DFT results

| formula | symmetry | method | result | lab value |
|---|---|---|---|---|
| La3PdPt2Pb3 | P-62m | DFT (r2SCAN) | lead electric field gradient (V_zz) 21.8 ×10²¹ V/m²; Pb-site field-gradient asymmetry parameter 0.63 | - |
| Rb2ZrCl8 | C2/m | r2SCAN+rVV10 | rubidium electric field gradient (V_zz) -3.82 ×10²¹ V/m²; Rb-site field-gradient asymmetry parameter 0.57; magnitude of the Rb quadrupole coupling constant 12.3 MHz; highest pure quadrupole resonance frequency of rubidium 6.49 MHz; zirconium electric field gradient (V_zz) 2.00 ×10²¹ V/m²; Zr-site field-gradient asymmetry parameter 0.34 | - |
| sellaite (magnesium fluoride) | - | DFT (r2SCAN) | magnesium electric field gradient (V_zz) 0.70 ×10²¹ V/m²; Mg-site field-gradient asymmetry parameter 0.24; magnitude of the Mg quadrupole coupling constant 3.37 MHz; highest pure quadrupole resonance frequency of magnesium 0.999 MHz; fluorine electric field gradient (V_zz) -4.72 ×10²¹ V/m²; F-site field-gradient asymmetry parameter 0.31 | field gradient asymmetry 0.32 (for Mg, at the Mg site, by nuclear magnetic resonance, on a powder), quadrupole coupling 3.51 MHz (for Mg, for ²⁵Mg, by nuclear magnetic resonance, on a powder) |
| AuAsSe | Cm | r2SCAN+rVV10 | arsenic electric field gradient (V_zz) 15.9 ×10²¹ V/m²; As-site field-gradient asymmetry parameter 0.21; magnitude of the As quadrupole coupling constant 120 MHz; highest pure quadrupole resonance frequency of arsenic 60.4 MHz; selenium electric field gradient (V_zz) 18.1 ×10²¹ V/m²; Se-site field-gradient asymmetry parameter 0.33 | - |
| Rh4IrPd | P4/mmm | DFT (r2SCAN) | palladium electric field gradient (V_zz) 2.05 ×10²¹ V/m²; Pd-site field-gradient asymmetry parameter 0.00; magnitude of the Pd quadrupole coupling constant 32.7 MHz; highest pure quadrupole resonance frequency of palladium 9.81 MHz | - |
| MgRuSn | P4/nmm | DFT (r2SCAN) | magnesium electric field gradient (V_zz) -0.48 ×10²¹ V/m²; Mg-site field-gradient asymmetry parameter 0.00; magnitude of the Mg quadrupole coupling constant 2.29 MHz; highest pure quadrupole resonance frequency of magnesium 0.687 MHz; ruthenium electric field gradient (V_zz) 4.56 ×10²¹ V/m²; Ru-site field-gradient asymmetry parameter 0.00 | - |
| TaVMoO6 | P-31c | r2SCAN+U | oxygen electric field gradient (V_zz) 4.20 ×10²¹ V/m²; O-site field-gradient asymmetry parameter 0.40; magnitude of the O quadrupole coupling constant 2.60 MHz; highest pure quadrupole resonance frequency of oxygen 0.757 MHz | - |
| TaAu3 | P4/mmm | DFT (r2SCAN) | tantalum electric field gradient (V_zz) 11.3 ×10²¹ V/m²; Ta-site field-gradient asymmetry parameter 0.00; magnitude of the Ta quadrupole coupling constant 868 MHz; highest pure quadrupole resonance frequency of tantalum 186 MHz | - |
| AgBiMo4O14 | I4 | DFT (r2SCAN) | molybdenum electric field gradient (V_zz) -2.52 ×10²¹ V/m²; Mo-site field-gradient asymmetry parameter 0.34; magnitude of the Mo quadrupole coupling constant 1.34 MHz; highest pure quadrupole resonance frequency of molybdenum 0.394 MHz | - |
| YMgZr2Ir4 | R-3m | DFT (r2SCAN) | yttrium electric field gradient (V_zz) 0.35 ×10²¹ V/m²; Y-site field-gradient asymmetry parameter 0.00; magnesium electric field gradient (V_zz) -0.22 ×10²¹ V/m²; Mg-site field-gradient asymmetry parameter 0.00; magnitude of the Mg quadrupole coupling constant 1.04 MHz; highest pure quadrupole resonance frequency of magnesium 0.312 MHz | - |
| Bi2Cu2InO4S2 | I4/mmm | r2SCAN+rVV10 | bismuth electric field gradient (V_zz) -29.0 ×10²¹ V/m²; Bi-site field-gradient asymmetry parameter 0.00; magnitude of the Bi quadrupole coupling constant 296 MHz; highest pure quadrupole resonance frequency of bismuth 49.3 MHz; copper electric field gradient (V_zz) 3.13 ×10²¹ V/m²; Cu-site field-gradient asymmetry parameter 0.00 | - |
| NaAcNbN3 | C2/c | DFT (r2SCAN) | sodium electric field gradient (V_zz) -1.23 ×10²¹ V/m²; Na-site field-gradient asymmetry parameter 0.89; magnitude of the Na quadrupole coupling constant 3.09 MHz; highest pure quadrupole resonance frequency of sodium 1.74 MHz; actinium electric field gradient (V_zz) -8.40 ×10²¹ V/m²; Ac-site field-gradient asymmetry parameter 0.29 | - |